First-principles data

compound & symmetry & case & theory & remark & result & measured \\
\hline
BiMgMnO6 & P-1 & - & r2SCAN meta-GGA & - & rms displacement along one axis at 298 K (Bi) 0.077 Å; rms displacement along one axis at 298 K (Mg) 0.092 Å; rms displacement along one axis at 298 K (Mn) 0.067 Å; rms displacement along one axis at 298 K (O) 0.087 Å & - \\
BiIn2Se4 & P4/nnc & hydrogen interstitial defect & r2SCAN+rVV10 with HSE06 band edges & - & unpaired electrons (charge +1) 0.00; unpaired electrons (charge 0) 1; unpaired electrons (charge -1) 0.00 & - \\
ZrSe2I2 & C2/m & +2% biaxial strain in the (001) plane & evGW@r2SCAN & - & calculated band gap 2.62 eV & - \\
Sc4Mg3Fe & P4/mmm & - & r2SCAN meta-GGA & - & largest spin moment within a sphere 2.18 μB & - \\
yttrium tantalate (010)/praseodymium oxysulfide (0001) & - & - & r2SCAN+rVV10 & - & work of separation 1.18 J/m²; shortest distance across 2.30 Å; interface dipole 0.84 eV & - \\
C & P6/mmm & - & r2SCAN+rVV10 & - & volume 9.3 Å³/atom & C (Fd-3m): volume = 5.67 Å³/atom (283 K, diffraction) \\
terbium(0001)/rhombohedral indium monoselenide (0001) & - & - & r2SCAN+rVV10 & this method failed a lab check: work of separation & work of separation 1.78 J/m² & - \\
Ag2In3 (100) & C2/m & 9.0 Å film & HSE06 hybrid DFT & - & density of states within about 0.2 eV of the Fermi level 0.339 states/eV per atom & - \\
SrNi4Sb12 & Im-3 & - & r2SCAN meta-GGA & - & field gradient Vzz (Sr) 0.00 ×10²¹ V/m²; field gradient Vzz (Ni) -0.76 ×10²¹ V/m²; field gradient's asymmetry (Ni) 0.00; quadrupole coupling size (Ni) 2.99 MHz; highest NQR line (Ni) 1.50 MHz; field gradient Vzz (Sb) -8.60 ×10²¹ V/m² & - \\
La3Co7B2 & C2/m & - & r2SCAN meta-GGA & - & mean Bader charge (La) 1.13 e; mean Bader charge (Co) -0.33 e; mean Bader charge (B) -0.53 e & - \\
P2TeSe6 & R3 & electron carriers & HSE06 with spin–orbit coupling & - & highest power factor over relaxation time (300 K) 8.9 ×10¹⁰ W/(m K² s); highest power factor over relaxation time (600 K) 14 ×10¹⁰ W/(m K² s); highest power factor over relaxation time (900 K) 17 ×10¹⁰ W/(m K² s) & - \\
Ta2Nb3Mo4 & P-3m1 & - & r2SCAN meta-GGA & - & elastic constant (C11) 310 GPa; elastic constant (C12) 178 GPa; elastic constant (C13) 182 GPa; elastic constant (C33) 312 GPa; elastic constant (C44) 98.6 GPa; elastic constant (C14) -30.3 GPa & - \\
KNaCdSnS4 & I-4 & - & r2SCAN meta-GGA & - & volume 26.7 Å³/atom & - \\
V3Zn & Cmmm & - & HSE06 hybrid DFT & - & calculated band gap 0.00 eV & - \\
Co3Ni2Si5 & P4/mmm & - & r2SCAN meta-GGA & - & net magnetic moment 0.24 μB/atom & - \\
NaMo2O2(PO4)(P2O7) & P2_1/c & - & r2SCAN+U & - & bulk over shear modulus 1.61; longitudinal sound speed 5.54 km/s; transverse sound speed 3.23 km/s; mean sound speed 3.58 km/s; Debye temperature 452 K; minimum lattice thermal conductivity 1.2 W/(m K) & - \\
PuSb & P4/mmm & - & r2SCAN+rVV10 & - & nearest neighbours (Pu–Sb) 3.28 Å & - \\
BaPt2Ga2 & - & film, in (100) orientation,, about 9 Å thick, with Sn for the outermost Ga & HSE06 hybrid DFT & - & work function 3.37 eV & - \\
C21H21ClSn & R3 & - & r2SCAN+rVV10 & - & mean Bader basin volume (Sn) 17.3 Å³; mean Bader basin volume (C) 11.7 Å³; mean Bader basin volume (H) 7.0 Å³; mean Bader basin volume (Cl) 35.1 Å³ & - \\
NbFe4Pd & F-43m & - & r2SCAN meta-GGA & metallic, and in good metals electrons carry most of the heat & bulk over shear modulus 2.02; longitudinal sound speed 5.85 km/s; transverse sound speed 3.20 km/s; mean sound speed 3.56 km/s; Debye temperature 449 K; minimum lattice thermal conductivity 1.2 W/(m K) & - \\
MgCoP2O7 & P-1 & - & HSE06 hybrid DFT & - & calculated least direct gap 4.87 eV & - \\
Sr2B2S5 & P1 & - & r2SCAN+rVV10 shifted to the HSE06 gap & - & refractive index at 589 nm (at 41° from a) 1.92; refractive index at 589 nm (at 46° from b) 2.19; refractive index at 589 nm (at 26° from c) 2.23 & - \\
Pb2OSe (001) & P2_1/m & - & r2SCAN meta-GGA & - & surface energy 0.13 J/m2 & - \\
TiAl3-type Pd3In & - & - & HSE06 hybrid DFT & - & bulk modulus 153 GPa & - \\
Fe2AuAl3 & P4/mmm & - & r2SCAN meta-GGA & - & reflectance (450 nm) 43 %; reflectance (550 nm) 52 %; reflectance (633 nm) 58 %; reflectance (650 nm) 58 % & - \\
LiEu2H4 & I4/mmm & - & r2SCAN meta-GGA & - & reflectance (450 nm) 23 %; reflectance (550 nm) 27 %; reflectance (633 nm) 30 %; reflectance (650 nm) 29 % & - \\
Mg2AgInSe4 & I-42m & - & r2SCAN meta-GGA & - & lowest optical phonon at the zone centre (negative if imaginary) 46.50 cm⁻¹; mean electronic relative permittivity 5.593; long-wavelength refractive index (mean over directions) 2.365 & - \\
KLaO2 & R-3m & at 5 GPa & PET-MAD-S 1.6 (machine-learned potential) & - & mean lattice thermal conductivity at 300 K 7.867 W/(m K); lattice thermal conductivity across the c axis at 300 K 9.475 W/(m K); lattice thermal conductivity along the c axis at 300 K 4.652 W/(m K); mean lattice thermal conductivity at 300 K with a single isotope of each element 7.901 W/(m K) & - \\
LiCdF4 & P-1 & - & HSE06 hybrid DFT & - & calculated least direct gap 2.87 eV & - \\
ZrTaCo & Fmmm & - & r2SCAN meta-GGA & - & shear modulus 50.3 GPa; Young's modulus 138 GPa; Poisson ratio 0.37; density 11.1 g/cm³; hydrostatic bulk modulus 177 GPa; universal anisotropy index 0.76 & - \\
CuAlS2 & Pna2_1 & - & HSE06 hybrid DFT & - & calculated least direct gap 3.30 eV; density 3.43 g/cm³ & CuAlS2 (I-42d): density = 3.45 g/cm³; CuAlS2 (chalcopyrite, I-42d): band gap = 3.5 eV (direct) \\
NaCoCrSe3 & P21/m & - & r2SCAN meta-GGA & - & nearest neighbours (Co–Se) 2.36 Å; nearest neighbours (Cr–Se) 2.54 Å; nearest neighbours (Na–Se) 2.98 Å & - \\